DFT results

Compound, Symmetry, Case, Method, Remark, Result, experimental value
Ca4AgAuN, Cmcm, -, r2SCAN meta-GGA, -, "intraband plasma frequency 2.77 eV; square root of the mean-square Fermi velocity 4.84 ×10⁵ m/s; λ × ρ0 33.4 ×10⁻¹⁶ Ω m²; smallest principal plasma frequency 2.54 eV; ωp,max 2.88 eV; resistivity × MFP along the best axis 29.6 ×10⁻¹⁶ Ω m²", -
Eu(SeO3)Br, Pnma, -, r²SCAN shifted to the HSE06 gap, -, n∞ 1.98; electronic dielectric constant 3.90; RI at 589 nm 2.42; optical birefringence (λ → ∞) 0.211; optical birefringence at 589 nm 0.469; absorption threshold for vertical transitions at α = 1 μm⁻¹ 2.27 eV, -
BaO3, Aea2, "(011) face, terminated by a half-occupied layer of Ba, with a half-occupied layer of O and O beneath, from the bulk band edges", HSE06 hybrid DFT, -, surface electron affinity (EA) -0.25 eV, -
Ir2Sn3, C2/c, -, r2SCAN meta-GGA, -, reflectivity at 450 nm 45 %; reflectivity at 550 nm 48 %; reflectivity at 633 nm 47 %; reflectivity at 650 nm 47 %, -
Ba2SrMoO6, P21/c, -, r2SCAN meta-GGA, -, magnitude of the Sr quadrupole coupling constant 13.8 MHz; Sr NQR frequency ν_NQR (highest line) 2.21 MHz; electric field gradient (EFG) Vzz at molybdenum nuclei 0.90 ×10²¹ V/m²; electric field gradient asymmetry η at the molybdenum nucleus 0.81; magnitude of the Mo quadrupole coupling constant 0.479 MHz; Mo NQR frequency ν_NQR (highest line) 0.131 MHz, -
Sc4AsTe4, C2/m, -, r²SCAN+rVV10, -, atomic volume 26.1 Å³/atom, -
L12 VRh3, -, +1.5% uniaxial deformation along [111], DFT (PBEsol), -, mean density of states in a window of roughly ±0.2 eV centred on EF 0.595 states/eV per atom; average Fermi velocity 4.846 10⁵ m/s; energy relative to the unstrained structure 4.738 meV atom⁻¹; uniaxial stress σ (positive in tension) 7.551 GPa, -
SrZn2AsP, P21/c, -, r2SCAN meta-GGA, -, atomic volume 21.4 Å³/atom, -
Ti8Nb, P6/mmm, -, r²SCAN+rVV10, -, net magnetic moment μ 0.00 μB/atom, -
monoclinic Pt3Si, -, -, r2SCAN meta-GGA, without LO-TO splitting, top zone-centre optical mode 380 1/cm, -
La3Zn2Si4, C2/m, -, r2SCAN meta-GGA, -, E_form -0.77 eV/atom, -
tetragonal CsPb2Br5, -, -, HSE06+D3, -, computed Eg 3.85 eV, "optical gap 3.26 eV (tetragonal, powder, UV-visible absorption spectroscopy)"